DFT results

crystal	space group	case	theory	E_g (RPBE) [eV]	experiment
KBSe2	Fddd	compare: mixture	RPBE	2.03	-
YPt2Si2	No. 129	compare: elements	RPBE	0.00	band gap 0 eV (a metal, no gap)
Rb2SrHfO4	No. 13	compare: mixture	RPBE	3.37	-
CuNiO2	No. 152	compare: mixture	RPBE	0.00	CuNiO2 (phase not stated): band gap 2.4 eV (sol-gel film on p-Si)